Computed values

Q: What does r2SCAN meta-GGA give for Ge2 In3 Ru1 Sc3 (space group P-62m)?
A: The energy above hull is 66 meV/atom, the cohesive energy is 4.30 eV/atom, the states at Fermi level is 0.30 per eV per atom, the unenhanced Sommerfeld coefficient is 6.48 mJ/(mol K²) and the density is 6.70 g/cm³.

Measurements on IrTe2 (P-3m1) find a density of 10.3 g/cm³ (X-ray density). Measurements on IrTe2 (C2/m) find a Sommerfeld coefficient of 1.8 mJ/(mol K²) (at low temperatures, from the heat capacity, on a polycrystal).
Q: What does r²SCAN+rVV10 give for 1T-IrTe2?
A: The energy above hull is 37 meV/atom, the cohesive energy is 4.51 eV/atom, the states at Fermi level is 0.57 per eV per atom, the unenhanced Sommerfeld coefficient is 3.99 mJ/(mol K²), the density is 10.17 g/cm³ and the formation energy with spin-orbit coupling is -0.300 eV/atom.

Task: estimate the r2SCAN meta-GGA result for Ga1 Ir3 Sc2 (space group P63/mmc).
Answer: energy above hull 48 meV/atom, cohesive energy 6.28 eV/atom, states at Fermi level 0.43 per eV per atom, unenhanced Sommerfeld coefficient 6.12 mJ/(mol K²), density 12.45 g/cm³ and formation energy with spin-orbit coupling -0.904 eV/atom

Q: What does r2SCAN meta-GGA give for Au4 Ca2 Ga3 Mn1 (space group P-4m2)?
A: The energy above hull is 42 meV/atom, the cohesive energy is 3.53 eV/atom, the states at Fermi level is 0.42 per eV per atom, the unenhanced Sommerfeld coefficient is 9.8 mJ/(mol K²), the density is 9.21 g/cm³ and the formation energy with spin-orbit coupling is -0.586 eV/atom.

Task: estimate the r2SCAN meta-GGA result for Ca1 La3 Mg1 (space group C2/m).
Answer: energy above hull 43 meV/atom, cohesive energy 3.13 eV/atom, states at Fermi level 0.98 per eV per atom, unenhanced Sommerfeld coefficient 11.60 mJ/(mol K²) and density 4.45 g/cm³

Task: estimate the r2SCAN meta-GGA result for Ag4 Pd1 Sr1 (space group F-43m).
Answer: energy above hull 101 meV/atom, cohesive energy 3.07 eV/atom, states at Fermi level 0.24 per eV per atom, unenhanced Sommerfeld coefficient 3.42 mJ/(mol K²) and density 8.62 g/cm³

Task: estimate the r2SCAN meta-GGA result for Ti2GaGe (space group P21/m).
Answer: energy above hull 41 meV/atom, cohesive energy 4.63 eV/atom, states at Fermi level 0.49 per eV per atom, unenhanced Sommerfeld coefficient 4.64 mJ/(mol K²) and density 6.13 g/cm³

Task: estimate the r2SCAN meta-GGA result for Ca1 S8 Y6 (space group Fm-3m).
Answer: energy above hull 11 meV/atom, cohesive energy 5.72 eV/atom, states at Fermi level 0.27 per eV per atom, unenhanced Sommerfeld coefficient 9.4 mJ/(mol K²) and density 4.09 g/cm³